Within DFT (PBEsol), Co1 Ni2 Pd1 Si4 (Pm) (under biaxial strain of -3% in the (001) plane) is found to have an atomic volume of 12 Å³/atom.
Ga1 Ti5 (P-62m) was studied in r2SCAN meta-GGA, where its atomic volume equals 17 Å³/atom.
Within DFT (PBEsol), Rb2PtC6N6 (P-31m) is found to have an atomic volume of 23 Å³/atom.
ordered K<sub>0.5</sub>Na<sub>0.5</sub>BiTi<sub>2</sub>O<sub>6</sub> (R3) was studied in r2SCAN meta-GGA, where its atomic volume equals 12 Å³/atom.
La3 Ni1 Si3 (C2/m) was studied in r2SCAN meta-GGA, where its atomic volume equals 23 Å³/atom.
Within r2SCAN meta-GGA, Al7 Ga6 Sc4 (Im-3m) is found to have an atomic volume of 17 Å³/atom.
Within PET-OMat-S (machine-learned potential), NiRuGe2 (P21/m) is found to have an atomic volume of 14 Å³/atom.
Within DFT (PBEsol), Ga8 N3 Sb5 (P3m1) is found to have an atomic volume of 22 Å³/atom.
Co1 La1 Zn6 (P4/mmm) was studied in DFT (PBEsol) (remark: not the ground state), where its atomic volume equals 17 Å³/atom.
Within PET-OMat-S (machine-learned potential), Ag2 Cu3 Ni1 Sn6 (P3m1) is found to have an atomic volume of 21 Å³/atom.
Cd1 Pb1 S1 Se1 (P-6m2) was studied in DFT (PBEsol), where its atomic volume equals 24 Å³/atom.
Within r2SCAN+rVV10, Hf2 N1 (Pnnm) is found to have an atomic volume of 15 Å³/atom.
Ni1 O6 Se1 Zn2 (C2/c) was studied in r2SCAN+U, where its atomic volume equals 11 Å³/atom.
ordered Cd<sub>0.4</sub>Hg<sub>0.4</sub>Zn<sub>0.2</sub>Se (R3m) (under biaxial strain of +2.4% in the (10-10) plane) was studied in r2SCAN meta-GGA, where its atomic volume equals 28 Å³/atom.
Within r2SCAN meta-GGA, Ag4 Ca1 Mg1 O4 (P-1) is found to have an atomic volume of 13 Å³/atom.
Within r2SCAN meta-GGA, C4 Hf2 Sc1 V1 (P2/m) (under biaxial strain of -3% in the (010) plane) is found to have an atomic volume of 11 Å³/atom.
Ba1 Co2 Sb2 (I4/mmm) was studied in HISS (remark: doubtful: it relaxed to a cell whose proportions differ from the given one's by over 8%), where its atomic volume equals 25 Å³/atom.
Hf1 Ni1 S3 (R-3m) was studied in r2SCAN+rVV10, where its atomic volume equals 20 Å³/atom.
Within r2SCAN meta-GGA, Au2 Ho2 In1 (P4/mbm) is found to have an atomic volume of 23 Å³/atom.
Within DFT-LDA, ordered In<sub>0.5</sub>Ga<sub>0.5</sub>Se (Pmn2<sub>1</sub>) is found to have an atomic volume of 23 Å³/atom.
Ga1 Mn1 Ni3 (C2/c) was studied in r2SCAN meta-GGA, where its atomic volume equals 12 Å³/atom.
Within DFT (PBEsol), F6 Hg1 Pb1 (R-3) (remark: doubtful: two programs disagree under PBEsol) is found to have an atomic volume of 17 Å³/atom.
Within HSEsol, Cd31 Ge1 S8 Se24 (Cm) is found to have an atomic volume of 27 Å³/atom.
Within DFT (PBEsol), Cd4ZnSe5 (I-4) (-2.4% biaxial strain in the (001) plane) is found to have an atomic volume of 27 Å³/atom.
Within r2SCAN+rVV10, O8 Se2 Te1 Ti1 (Ibca) is found to have an atomic volume of 13 Å³/atom.
Ga1 Ni1 Ti1 (P6<sub>3</sub>/mmc) was studied in r2SCAN meta-GGA, where its atomic volume equals 14 Å³/atom. In experiments on Ga1 Ni1 Ti1 (P-62m), the volume is 14.08 Å³/atom (diffraction).
Within r2SCAN+rVV10, Cl3 In1 Rb1 Tl1 (C2/m) is found to have an atomic volume of 32 Å³/atom.
ZrNbMoN2 (P4/nmm) was studied in r2SCAN meta-GGA, where its atomic volume equals 12 Å³/atom.
Mg2HgZn2Se5 (I-4m2) (at 1 GPa) was studied in PET-MAD-S 1.6+D3(BJ) (machine-learned potential), where its atomic volume equals 25 Å³/atom.
Ca2IrO4 (I4/mmm) was studied in DFT-LDA, where its atomic volume equals 12 Å³/atom. Measurements on Ca2IrO4 (P-62m) find a volume of 11.70 Å³/atom (diffraction).
B16 Cr3 Mn1 Ta4 V12 (I4/m) was studied in r2SCAN meta-GGA, where its atomic volume equals 10 Å³/atom.
Li2ErTmS4 (P2/m) was studied in r2SCAN meta-GGA, where its atomic volume equals 20 Å³/atom.